Calculated properties

Experiment gives AlN (P63mc) an electronic permittivity of 4.6. Within r2SCAN meta-GGA, AlN is found to have an ε∞ (r2SCAN) of 4.20.
Rb2NiNp3O12 (C2/m) was studied in r2SCAN+U, where its V/N equals 17.1 Å^3/atom.
Within r2SCAN+U+rVV10, Cs3W2Cl9 (P6_3/mmc) is found to have a phonon free energy Fph(50 K) of 25 meV/atom, a phonon free energy Fph(100 K) of 19 meV/atom, a phonon free energy Fph(200 K) of -7 meV/atom, a phonon free energy Fph(298 K) of -43 meV/atom, a phonon free energy Fph(600 K) of -199 meV/atom and a phonon free energy Fph(1000 K) of -465 meV/atom.
Experiment gives SiO2 (phase not stated) a mean surface energy of 0.287 J/m². The (12-32) surface of SiO2 (R32) was studied in r2SCAN meta-GGA (remark: may be polar), where its surface energy σ equals 1.64 J m⁻².
Within r2SCAN meta-GGA, BaCa6O(AsO4)4 (R-3m) (remark: has imaginary modes) is found to have an ion-clamped dielectric constant of 3.11, a refractive index n of 1.76, an optical anisotropy Δn of 0.006, a sub-gap reflectivity R of 0.076, an αel of 38.8 Å³ per formula unit and a highest polar longitudinal optical phonon frequency of 920 1/cm.
Hf4MoPd3 (P4/mmm) was studied in r2SCAN meta-GGA, where its ε2 at 0.5 eV excluding the intraband (Drude) term equals 88, its ε2 at 0.75 eV excluding the intraband (Drude) term equals 45, its ε2 at 1 eV excluding the intraband (Drude) term equals 25, its ε2 at 1.25 eV excluding the intraband (Drude) term equals 20, its ε2 at 1.5 eV excluding the intraband (Drude) term equals 18 and its ε2 at 2 eV excluding the intraband (Drude) term equals 17.
RaIn2Te4 (I422) was studied in r2SCAN meta-GGA, where its r²SCAN energy gap without spin-orbit interaction equals 1.25 eV.
PtAg2 (I4/mmm) was studied in r2SCAN meta-GGA, where its enthalpy of formation equals -0.02 eV/atom.
Cs3UNp2Se6 (C2/m) was studied in r2SCAN+rVV10, where its electron density-of-states effective mass equals 0.57 m_e, its Nc at 300 K equals 1.1e+19 cm⁻³, its energy distance to the next-lowest conduction band with the same spin orientation equals 0.27 eV, its energy of the opposite-spin conduction band minimum above the CBM equals 0.39 eV, its mh equals 3.3 m_e and its density of states effective mass of holes equals 5.0 m_e.
Within r2SCAN+rVV10, FrCmS2 (R-3m) is found to have a distance to the convex hull of 0.0 meV/atom, a ρ_calc of 7.22 g cm⁻³, a net magnetic moment of 0.00 μB per formula unit and a formation energy per atom including spin-orbit coupling of -1.998 eV/atom.
Within GW (G0W0 from HSE06), K2PtS2 (Cmc2_1) is found to have a computed energy gap of 3.17 eV.
Experiment gives PbFeO(BO3) (Pnma) a volume of 12.39 Å³/atom (293 K, diffraction). PbFeO(BO3) (Pnma) was studied in rVV10, where its V/N equals 12.5 Å^3/atom.
MgAg2SnTe4 (Fmm2) was studied in r2SCAN meta-GGA, where its energy difference ΔE with respect to the I-4 ordered configuration equals 8.136 meV/atom.
Within r2SCAN+rVV10, Cs3Ag2PdCl9 (P-3m1) is found to have an ε2 at 0.5 eV excluding the intraband (Drude) term of 20, an ε2 at 0.75 eV excluding the intraband (Drude) term of 25, an ε2 at 1 eV excluding the intraband (Drude) term of 16, an ε2 at 1.25 eV excluding the intraband (Drude) term of 6.8, an ε2 at 1.5 eV excluding the intraband (Drude) term of 5.2 and an ε2 at 2 eV excluding the intraband (Drude) term of 3.0.
The As self-interstitial (As_{i}) in CaAl2Si2-type BaMg2As2 (P-3m1) was studied in r2SCAN+rVV10 with HSE06 band edges (remark: further charges may be stable), where its number of singly occupied orbitals in the +3 charge state equals 0.00, its number of singly occupied orbitals in the +2 charge state equals 1, its number of singly occupied orbitals in the +1 charge state equals 0.00, its number of singly occupied orbitals in the 0 charge state equals 1 and its number of singly occupied orbitals in the -1 charge state equals 0.00.
B4PAs2Sb (R3m) ((11-20) plane strained biaxially by -0.5%) was studied in HSE06 hybrid DFT, where its lattice constant a equals 3.403 Å, its lattice parameter c equals 33.38 Å, its ρ_calc equals 5.129 g cm⁻³, its mean nearest-neighbor separation equals 2.039 Å, its distance from phosphorus to the closest atom in its first coordination shell equals 1.920 Å and its distance from phosphorus to the furthest atom in its first coordination sphere equals 2.063 Å.
Sr3Ag2 (R-3) was studied in r2SCAN meta-GGA, where its real part of the dielectric function at 633 nm equals -8.8 and its ε2 at 633 nm equals 7.3.
CaMnHf2Se6 (P2_12_12_1) was studied in r2SCAN meta-GGA (remark: the magnetic order is undecided), where its net magnetic moment μ equals 0.00 μB/atom.
Within r2SCAN meta-GGA, Ru2NbSn (I4/mmm) is found to have a number of electrons in occupied 5p states per Sn atom of 2.7 and a mean energy of the filled tin 5p states measured from the Fermi level of -4.49 eV.
ZrZnAl2 (P4/mmm) was studied in DFT (PBEsol), where its enthalpy of formation equals -0.50 eV/atom.
Within r2SCAN shifted to the HSE06 gap, Ra3Tc2O7 (I4/mmm) is found to have a RI (long-wavelength limit) of 2.38, an ion-clamped dielectric constant of 5.65, a 589 nm refractive index of 2.54, an optical birefringence (λ → ∞) of 0.046, a birefringence at 589 nm of 0.095 and an energy at which direct absorption first reaches 1 per micrometre of 3.19 eV.
In4Ga3Sn2 (C2/c) was studied in r2SCAN meta-GGA, where its mean Bader charge on indium atoms equals 0.12 e, its mean Bader charge on gallium atoms equals -0.08 e and its mean Bader charge on tin atoms equals -0.11 e.
C20H14BrClN2O2 (P-1) was studied in r2SCAN+rVV10, where its electron effective mass equals 46.00 m_e.
Within r2SCAN meta-GGA, Au6In (P4/mmm) is found to have a number of electrons in occupied 5d states per Au atom of 9.7, a mean energy of the filled gold 5d states measured from the Fermi level of -4.35 eV, a number of electrons in occupied 5s states per In atom of 1.4, a mean energy of the filled indium 5s states measured from the Fermi level of -6.15 eV, a number of electrons in occupied 5p states per In atom of 2.3 and a mean energy of the filled indium 5p states measured from the Fermi level of -4.56 eV.